{"formula": "monoclinic C12H2F8N2S4", "sg": "P21/c, No. 14", "xc": "r2SCAN+rVV10", "N quadrupolar coupling constant CQ (absolute value) [MHz]": 4.81, "maximum nitrogen nuclear quadrupole resonance (NQR) frequency [MHz]": 4.12}
{"formula": "B1 potassium fluoride", "xc": "r²SCAN", "electronic contribution to the dielectric constant": 1.93, "ε0 − ε∞": 3.50, "refraction index": 1.39, "birefringence": 0.000, "normal-incidence reflectivity from ε∞": 0.027, "αel [Å³ per formula unit]": 2.13, "measured": "electronic permittivity = 1.85, refractive index = 1.362 (at 589 nm)"}
{"formula": "A-site-ordered perovskite CaMn3V4O12", "xc": "r²SCAN", "calculated band gap of the insulating spin channel [eV]": 3.64}
{"formula": "rhombohedral Ba3Sb2O8", "sg": "R-3m, No. 166", "case": "-1.2% isotropic strain within the (0001) plane", "xc": "HSE06", "calculated lowest direct band-gap energy E_dir [eV]": 4.768, "total energy per atom referenced to zero strain [meV/atom]": 1.620, "mean in-plane normal stress in the tension-positive convention [GPa]": -1.244}
{"formula": "Mg3Cu4Sn", "sg": "I4/mmm", "xc": "SOGGA", "formation energy per atom [eV atom⁻¹]": -0.07}
{"formula": "hexagonal Sc3Ni11Si4", "sg": "P63/mmc, No. 194", "xc": "r²SCAN", "intensity reflection coefficient at 450 nm [%]": 57, "intensity reflection coefficient at 550 nm [%]": 61, "intensity reflection coefficient at 633 nm [%]": 61, "intensity reflection coefficient at 650 nm [%]": 62}
{"formula": "rhombohedral CuMg2Co3O8", "sg": "R3m, No. 160", "xc": "r2SCAN+U shifted to the HSE06 gap", "calculated offset of the absorption onset above the band gap [eV]": 0.25, "direct optical absorption onset E_onset at 10 μm⁻¹ [eV]": 1.38, "direct-transition absorption coefficient α(589 nm) [per μm]": 40, "ideal solar cell efficiency η (thickness L = 0.5 μm, direct absorption) [%]": 25.9}
{"formula": "AgCuAl2O4", "sg": "P-6m2", "case": "holes", "xc": "r2SCAN + SOC", "remark": "The undoped crystal's own electrons and holes change the coefficient by 10 μV/K or more up to 10¹⁸ per cm³ at 900 K, and the second set's often at heavier doping and lower temperature too. Those values hang on the gap, and on giving electrons and holes the same relaxation time. r2SCAN usually makes a gap too narrow. HSE06 gives these bands a gap of 2.34 eV", "Seebeck coefficient at 300 K and a carrier concentration of 1e+18 cm⁻³ [μV K⁻¹]": 814, "Seebeck coefficient at 300 K and a carrier concentration of 1e+19 cm⁻³ [μV K⁻¹]": 615, "Seebeck coefficient at 300 K and a carrier concentration of 1e+20 cm⁻³ [μV K⁻¹]": 416, "Seebeck coefficient at 300 K and a carrier concentration of 1e+21 cm⁻³ [μV K⁻¹]": 210}
{"formula": "silicon yttrium oxynitride glass (Si0.72Y0.28O1.594N0.177)", "xc": "r2SCAN+rVV10", "remark": "a learned potential made the glass", "volumetric mass density [g/cm^3]": 3.34}
{"formula": "tetragonal BaAgTeF", "sg": "P4/nmm, No. 129", "case": "V_{F} defect, under the most favorable growth conditions for the defect", "xc": "r2SCAN+rVV10 with HSE06 band edges", "defect formation energy ΔHD,q (q = +1, EF = EV) [eV]": 0.44, "defect formation energy ΔHD,q (q = 0, EF = EV) [eV]": 1.93, "defect formation energy ΔHD,q (q = -1, EF = EV) [eV]": 4.49}
{"formula": "tetragonal LaTaNbGe2", "sg": "I-4m2, No. 119", "xc": "r²SCAN", "DOS at the Fermi level [per eV per atom]": 0.33}
{"formula": "trigonal MnAmSbO6", "sg": "P-31c, No. 163", "xc": "r2SCAN+U", "effective mass of holes in the a–b plane [m₀]": 8.9, "hole effective mass along c [m₀]": 5.2}
{"formula": "SnSb2Te4(0001) [R-3m] grown on Rb2PtC2(10-10) [P-3m1]", "xc": "r2SCAN+rVV10", "separation work [J m-2]": 0.379, "shortest interfacial contact distance [Å]": 3.62, "dipole-induced potential shift at the interface [eV]": 2.62}
{"formula": "orthorhombic TlHgCl3", "sg": "Pnma, No. 62", "case": "hole carriers", "xc": "HSE06 + SOC", "maximum PF/τ at 300 K [×10¹⁰ W/(m K² s)]": 8.7, "maximum PF/τ at 600 K [×10¹⁰ W/(m K² s)]": 18, "maximum PF/τ at 900 K [×10¹⁰ W/(m K² s)]": 22}
{"formula": "orthorhombic perovskite sodium tantalate", "sg": "Pnma, No. 62", "xc": "PBE0", "magnetization M [μB/atom]": 0.00}
{"formula": "HgCrSbCl6", "sg": "P312", "xc": "r2SCAN+U+rVV10", "Sb quadrupolar coupling constant CQ (absolute value) [MHz]": 32.3, "maximum antimony nuclear quadrupole resonance (NQR) frequency [MHz]": 9.69, "principal component of the electric field gradient at the chlorine site [×10²¹ V/m²]": -12.1, "electric field gradient asymmetry η at the chlorine nucleus": 0.34, "Cl quadrupolar coupling constant CQ (absolute value) [MHz]": 23.9, "maximum chlorine nuclear quadrupole resonance (NQR) frequency [MHz]": 12.2}
{"formula": "Mo2C", "sg": "Pbcn", "xc": "r²SCAN", "formation energy per atom [eV atom⁻¹]": -0.12, "measured": "formation enthalpy = -52.3 kJ/mol (orthorhombic, 298 K)"}
{"formula": "trigonal InGaSbAs", "sg": "P3m1, No. 156", "xc": "r²SCAN", "formation energy per atom [eV atom⁻¹]": -0.25}
{"formula": "orthorhombic EuGa2Se2S2", "sg": "Cccm, No. 66", "xc": "r2SCAN+rVV10", "average electron effective mass [m₀]": 0.42}
{"formula": "rhombohedral SrPdCuAl", "sg": "R3m, No. 160", "xc": "r²SCAN", "principal component of the electric field gradient at the strontium site [×10²¹ V/m²]": -8.49, "electric field gradient asymmetry η at the strontium nucleus": 0.00, "Sr quadrupolar coupling constant CQ (absolute value) [MHz]": 62.6, "maximum strontium nuclear quadrupole resonance (NQR) frequency [MHz]": 10.4, "principal component of the electric field gradient at the palladium site [×10²¹ V/m²]": 8.94, "electric field gradient asymmetry η at the palladium nucleus": 0.00}
{"formula": "rhombohedral TlSbTe2 (thallium antimony telluride)", "sg": "R-3m, No. 166", "xc": "r2SCAN+rVV10", "bulk modulus [GPa]": 36}
{"formula": "hexagonal Hf3CoRhCuAl3", "sg": "P-6, No. 174", "xc": "r²SCAN", "calculated bandgap [eV]": 0.00}
{"formula": "P63/mmc Er(0001) on Aea2 Si2CN4(100)", "xc": "r2SCAN+rVV10", "shortest interfacial contact distance [Å]": 2.21, "dipole-induced potential shift at the interface [eV]": -0.63}
{"formula": "orthorhombic Ba5P2O2", "sg": "Ima2, No. 46", "case": "V_{O} defect, Wyckoff position 4a (0, 0, 0.4)", "xc": "r2SCAN+rVV10 with HSE06 band edges", "ZPL position for electron capture by a center of charge +2 [eV]": 1.37, "Franck–Condon relaxation energy on electron trapping by the +2 charge state [eV]": 0.38, "avg. phonon energy (e⁻ capture at q = +2) [meV]": 30, "Huang–Rhys factor S (lower bound, electron capture, q = +2)": 13.0, "classical energy barrier to non-radiative electron capture by the defect in charge state +2 [eV]": 0.63, "photoluminescence peak energy for radiative recombination of a conduction-band electron with the defect in charge state +2 [eV]": 0.98}